Computed values

Within HSE06, rhombohedral Li23Zr12N23 (R3) is found to have a calculated band gap with spin-orbit coupling of 1.87 eV.

The (010) surface of CuCdBS3 (Cc) was studied in r²SCAN+rVV10, where its surface energy equals 0.5 J/m².

Within r²SCAN, rhombohedral Rb2SnTe3O12 (R-3m) is found to have a field gradient Vzz (Rb) of 0.044 ×10²¹ V/m², a field gradient's asymmetry (Rb) of 0.00, a quadrupole coupling size (Rb) of 0.141 MHz, a highest NQR line (Rb) of 0.070 MHz, a field gradient Vzz (Sn) of -1.36 ×10²¹ V/m² and a field gradient's asymmetry (Sn) of 0.00.

Within r²SCAN+rVV10, monoclinic SrCa2YSe4 (P2/m) is found to have a unscreened plasma energy of free electrons of 3.30 eV, a least unscreened plasma energy over polarisations of 3.12 eV, a lowest plasmon of 1.48 eV, a width of clear window above plasmon of 2.15 eV, a sunlight absorbed by an opaque piece of 71 % and a daylight through a 10 nm film of 93 %.

Within GGA-PBEsol, orthorhombic ordered Zr0.5Ti2.5GaO (Amm2) is found to have an energy of formation of -1.4 eV per atom.

Within r²SCAN, orthorhombic MgCoSn2 (Cmcm) is found to have a shear modulus of 42.3 GPa, a Young's modulus of 109 GPa, a Poisson ratio of 0.29, a density of 6.99 g/cm³, a hydrostatic bulk modulus of 88.0 GPa and a universal anisotropy index of 0.50.

Within HSE06, tetragonal PoAlGaSe4 (I-4) is found to have a calculated smallest direct gap of 2.633 eV.

R-3m RbYS2(10-14) on R-3c AlF3(11-20) was studied in r²SCAN+rVV10 with HSE06 band edges, where its valence offset (film less substrate) equals 7.07 eV and its conduction offset (film less substrate) equals -0.46 eV.

cubic ordered Cd0.25Zn0.75Se (P-43m) was studied in r²SCAN with independent particles and HSE06's gap, at long wavelengths, where its long-wave birefringence by independent particles equals 0.000 and its long-wave refractive index by independent particles equals 2.47.

Within r²SCAN+rVV10, orthorhombic Ba2ScSb2 (Ibam) is found to have a mean Bader charge (Ba) of 1.26 e, a mean Bader charge (Sc) of 1.35 e and a mean Bader charge (Sb) of -1.93 e.

orthorhombic InSb (Cmc21) was studied in GGA-PBEsol, where its volume equals 35 Å³ per atom. In experiments on InSb (F-43m), the volume is 34.12 Å³/atom (diffraction).

tetragonal SrMn2As2(105) surface (I4/mmm) was studied in r²SCAN, where its surface energy equals 0.7 J/m².

Within r²SCAN, cubic Na6O(AsO4)Cl (F-43m) is found to have a nearest neighbours (As–O) of 1.70 Å, a nearest neighbours (Na–O) of 2.23 Å and a nearest neighbours (Na–Cl) of 3.36 Å.

DyGa2Sn14 (F-43m) was studied in r²SCAN, where its energy of formation equals -0.1 eV per atom.

orthorhombic Cd2SnO4 was studied in r²SCAN + SOC (remark: The undoped crystal's own electrons and holes change the coefficient by 10 μV/K or more up to 10¹⁸ per cm³ at 900 K, and the second set's often at heavier doping and lower temperature too. Those values hang on the gap, and on giving electrons and holes the same relaxation time. r2SCAN usually makes a gap too narrow. HSE06 gives these bands a gap of 2.05 eV), where its undoped conductivity over relaxation time (900 K) equals 0.017 ×10¹⁸ per Ω m s.

Within r²SCAN+rVV10, tetragonal KPtPS4 (I4/mcm) is found to have a distance to the next valence band of 0.29 eV.

tetragonal FeCo5Ni2 (I4/mmm) was studied in r²SCAN + SOC, where its orbital moments (spins along c, Ni) equals 0.039 μB and its orbital moments (spins along a, Ni) equals 0.043 μB.

Within r²SCAN, Ba7EuIr2O12 (R32) is found to have a mean Bader charge (Ba) of 1.52 e, a mean Bader charge (Eu) of 1.79 e, a mean Bader charge (Ir) of 1.46 e and a mean Bader charge (O) of -1.28 e.

Within r²SCAN+U, cubic Ba2MnTiO6 (Fm-3m) is found to have a field gradient Vzz (Ba) of 0.00 ×10²¹ V/m², a field gradient Vzz (Mn) of 0.062 ×10²¹ V/m², a field gradient's asymmetry (Mn) of 0.00, a quadrupole coupling size (Mn) of 0.497 MHz, a highest NQR line (Mn) of 0.149 MHz and a field gradient Vzz (Ti) of 0.009 ×10²¹ V/m².

Within r²SCAN, tetragonal SrCa2SnO (P4/mmm) (remark: metallic, and in good metals electrons carry most of the heat) is found to have a bulk over shear modulus of 1.21, a longitudinal sound speed of 5.30 km/s, a transverse sound speed of 3.32 km/s, a mean sound speed of 3.66 km/s, a Debye temperature of 377 K and a minimum lattice thermal conductivity of 0.80 W/(m K).

Within r²SCAN, trigonal SrSbAsO6 (P312) (temp. 600 K) is found to have a frequency below which heat is carried (50%) of 79 cm-1 and a frequency below which heat is carried (90%) of 231 cm-1.

Within MACE-MPA-0+D3(BJ) (machine-learned potential), AcScTeO6 (P312) (-1% uniaxial strain along [0001]) is found to have an energy relative to the unstrained cell of 0.529 meV/atom and a uniaxial stress, positive in tension of -1.149 GPa.

monoclinic TlTaBr6 (C2/c) was studied in r²SCAN+rVV10, where its hole mass (at 21° from [10−1]) equals 1.1 m_e, its hole mass (along b) equals 1.7 m_e and its hole mass (at 16° from [101]) equals 2.6 m_e.

orthorhombic SrLa5Au6 (Cmmm) was studied in r²SCAN, where its states at Fermi level with spin-orbit coupling equals 0.74 per eV per atom.

Se and W on each other's sites in 3R-WSe2 (R3m) (charge: 0) was studied in r²SCAN+rVV10, where its energy to exchange two nearby atoms equals 8.54 eV.

Within r²SCAN, tetragonal FeCo2Ni (I4/mmm) is found to have a volume of 11 Å³ per atom.

Within r²SCAN with HSE06 band edges, a vanadium substitutional on Ca in monoclinic Ca2B6O11 (P21/c) (on the 4e position, fractional coordinates 0.42, 0.16, 0.64) is found to have a transition level above valence band (0/-2) of 5.83 eV, a transition level below conduction band (0/-2) of 1.69 eV, a transition level above valence band (-2/-3) of 6.88 eV and a transition level below conduction band (-2/-3) of 0.64 eV.

Within r²SCAN + SOC, holes in CaTaO2N (Pmc21) is found to have a Seebeck coefficient at 600 K (doping 1e+18 per cm³) of 710 μV/K, a Seebeck coefficient at 600 K (doping 1e+19 per cm³) of 512 μV/K, a Seebeck coefficient at 600 K (doping 1e+20 per cm³) of 313 μV/K and a Seebeck coefficient at 600 K (doping 1e+21 per cm³) of 114 μV/K.

orthorhombic KCuHfSe3 (Cmcm) was studied in r²SCAN, where its density equals 5.96 g/cm³, its energy above competing phases equals -25 meV/atom and its cohesive energy equals 4.41 eV/atom.

Within HSE06, tetragonal InGa5Sb6 (P-4m2) is found to have a calculated widest gap near the Fermi level of 0.596 eV and a calculated gap between filled and empty levels of 0.596 eV.

triclinic CdAlInSeTe3 (P1) was studied in PET-OMat-S+D3(BJ) (machine-learned potential), where its volume equals 31 Å³ per atom.

Within r²SCAN, La2Pt3 (Immm) is found to have an interband ε2 (0.5 eV) of 41, an interband ε2 (0.75 eV) of 19, an interband ε2 (1 eV) of 18, an interband ε2 (1.25 eV) of 20, an interband ε2 (1.5 eV) of 17 and an interband ε2 (2 eV) of 15.